Q: What does r2SCAN meta-GGA give for LiRuBr6 (R-3, No. 148) (remark: not the ground state)?
A: The net magnetic moment is 0.37 μB per atom.

Q: What does r2SCAN+rVV10 give for Ag2CdSiTe4 (I-42m, No. 121)?
A: The vibrational free energy (50 K) is 21 meV/atom, the vibrational free energy (100 K) is 13 meV/atom, the vibrational free energy (200 K) is -18 meV/atom, the vibrational free energy (298 K) is -59 meV/atom, the vibrational free energy (600 K) is -230 meV/atom and the vibrational free energy (1000 K) is -516 meV/atom.

Q: What does r2SCAN meta-GGA give for the (0001) surface of CaC6 (R-3m) (ending in half a plane of Ca over 6 C)?
A: The tensile surface stress averaged over directions is 1.9 N/m.

Task: estimate the r2SCAN meta-GGA result for Tl3PuF7 (Cm).
Answer: magnetisation 0.21 T

Q: What does r2SCAN meta-GGA give for CaIrZn3 (P4/nmm, No. 129)?
A: The mean interband ε2 from 800 to 2500 nm is 12.

Task: estimate the HSE06 hybrid DFT result for Te vacancy in zinc-blende CdTe (F-43m).
Answer: transition level above valence band (+2/0) 1.13 eV and transition level below conduction band (+2/0) 0.38 eV

Task: estimate the r2SCAN+rVV10 result for ordered In0.75Ga0.25Sb (I-42m, No. 121).
Answer: shear modulus 25 GPa and Young's modulus 64 GPa

Q: What does r2SCAN meta-GGA give for MnP-type NiSi?
A: The unscreened plasma energy of free electrons is 5.41 eV, the least unscreened plasma energy over polarisations is 4.96 eV, the lowest plasmon is 20.93 eV, the sunlight absorbed by an opaque piece is 47 %, the daylight through a 10 nm film is 22 % and the width of hyperbolic range is 0.00 eV.
Experimentally, it has a plasma energy of 3.8 eV (Drude fit to optical constants).

Task: estimate the r2SCAN+rVV10 result for CuTe (Fm-3m, No. 225).
Answer: shear modulus 28 GPa and Young's modulus 75 GPa

Task: estimate the r2SCAN+rVV10 result for a trigonal Ta2C(0001)/orthorhombic RuGa2(001) junction (remark: this method failed a lab check: work of separation).
Answer: work of separation 4.77 J/m²

Q: What does r2SCAN+U+rVV10 shifted to the HSE06 gap give for Zn2MnBr6 (Ibam)?
A: The refractive index at long wavelengths is 1.84, the electronic permittivity is 3.39, the refractive index at 589 nm is 1.88, the birefringence at long wavelengths is 0.039, the birefringence at 589 nm is 0.041 and the Abbe number is 29.

Task: estimate the r2SCAN meta-GGA result for the Ba2HfSnO6(311) surface (Fm-3m, No. 225) (a half-occupied layer of Sn termination above BaO3).
Answer: surface energy 1.60 J/m²